Calculated properties

Task: estimate the r2SCAN meta-GGA result for tetragonal Ca2Zn in I4/mmm, no. 139.
Answer: ρλ product along the least favorable axis 14.7 ×10⁻¹⁶ Ω m²

Task: estimate the r2SCAN meta-GGA result for Hg2Be3S4Se in I-4m2.
Answer: Debye temperature from elastic wave velocities 312.8 K

Q: What does r2SCAN meta-GGA give for orthorhombic CdPSbSi in I212121, no. 24?
A: The calculated smallest direct gap is 0.779 eV.

Task: estimate the r2SCAN+U result for tetragonal NiO4Rh2 in I41/amd, no. 141 (remark: has imaginary modes).
Answer: wavenumber of the most imaginary phonon mode -83 cm⁻¹ and frequency of the highest phonon mode 620 cm⁻¹

Q: What does r2SCAN meta-GGA give for cubic CoMoTiV in F-43m, no. 216?
A: The total magnetic moment per atom is 0.00 μB per atom.

Q: What does GW (G0W0@r2SCAN) give for trigonal CaMg5Sb4 in P-3m1, no. 164?
A: The calculated energy gap is 1.17 eV.

Task: estimate the optPBE-vdW result for As substituting for Sn in GeSi3C3Sn in Pm (1 in 4) (remark: doubtful: it includes the strain energy of another functional's geometry).
Answer: substitution energy E_sub 0.66 eV

Task: estimate the PET-OMAD-S+D3(BJ) (machine-learned potential) result for rhombohedral BaO3Ti in R3m, no. 160.
Answer: mean atomic volume 12.4 Å³/atom
Measurements on BaO3Ti (R3m) find a volume of 12.83 Å³/atom (diffraction).

Task: estimate the DFT-LDA result for trigonal CdI6Pb2 in P-31m, no. 162 (ε_biax = -0.75% in the (0001) plane).
Answer: softest optical mode frequency at q = 0 (negative if unstable) 21.72 cm⁻¹

Q: What does r2SCAN+rVV10 with HSE06 band edges give for interstitial Te in InAlTe3 in Cc (in the growth that favours it most)?
A: The defect formation energy at mid-gap is 1.26 eV.

Q: What does r2SCAN and HSE06 give for monoclinic Li2MnS4Sn in Pc, no. 7 (remark: signs depend on the cell's orientation)?
A: The piezoelectric strain coefficient d11 is -7.5 pC/N, the piezoelectric strain coefficient d12 is 3.5 pC/N, the piezoelectric strain coefficient d13 is 4.5 pC/N, the piezoelectric strain coefficient d15 is -0.8 pC/N, the piezoelectric strain coefficient d24 is 0.4 pC/N and the piezoelectric strain coefficient d26 is 9.3 pC/N.

Q: What does r2SCAN meta-GGA give for monoclinic N5Ti2V3 in C2/m, no. 12?
A: The D_calc is 5.75 g/cc, the energy relative to the most stable decomposition products is 39 meV atom⁻¹ and the D(EF) is 0.28 per eV per atom.

Q: What does r2SCAN+rVV10 give for tetragonal Ba2Bi5Zn in I4mm, no. 107?
A: The small-sphere absorption in water over the 400–700 nm range is 22 μm²/μm³ and the small-sphere absorption in water over the 700–1350 nm range is 4.5 μm²/μm³.

Task: estimate the r2SCAN meta-GGA result for hexagonal Al3Cu2IrZr3 in P-62m, no. 189.
Answer: Bader volume averaged over Zr sites 14.9 Å3, Bader volume averaged over Ir sites 33.4 Å3, Bader volume averaged over Cu sites 22.9 Å3 and Bader volume averaged over Al sites 9.3 Å3

Q: What does r2SCAN+rVV10 with HSE06 band edges give for orthorhombic tetraindium triselenide (100) covered by cubic YAg(100) (remark: this method failed a lab check: a barrier's change between two metals on one substrate)?
A: The n-type barrier height is -0.164 eV and the p-type barrier height is 0.788 eV.

Q: What does r2SCAN meta-GGA give for Sc2O2S in P-3m1?
A: The mean on-site force constant Φii of Sc is 211 N/m, the mean on-site force constant Φii of O is 193 N/m and the mean on-site force constant Φii of S is 127 N/m.